[PBEsol+DMFT] Co₅CuPt₆ [Cmmm, #65]: γ = 212.4 mJ/(mol K²)
[r2SCAN] Cu₂Sb₂Sr [I4/mmm, #139]: E_hull = 49 meV/atom, cohesion energy = 3.39 eV atom⁻¹, total DOS at the Fermi energy = 0.35 per eV per atom, bare Sommerfeld coefficient = 4.10 mJ/(mol K²), mass density = 6.61 g/cm^3, E_form (SOC) = -0.453 eV atom⁻¹; vs experiment: Cu2Sb2Sr (P4/nmm): Sommerfeld coefficient = 3.9 mJ/(mol K²) (below 3.5 K, by relaxation calorimetry, on a single crystal)
[r2SCAN] AlCa₂Rh₃ [R3̄m, #166]: E_hull = 3 meV/atom, cohesion energy = 4.66 eV atom⁻¹, total DOS at the Fermi energy = 0.42 per eV per atom, bare Sommerfeld coefficient = 5.94 mJ/(mol K²), mass density = 6.49 g/cm^3
[r2SCAN] Ir₂La [Fd3̄m, #227]: E_hull = 0.0 meV/atom, cohesion energy = 6.84 eV atom⁻¹, total DOS at the Fermi energy = 0.31 per eV per atom, bare Sommerfeld coefficient = 2.19 mJ/(mol K²), mass density = 15.22 g/cm^3, E_form (SOC) = -0.775 eV atom⁻¹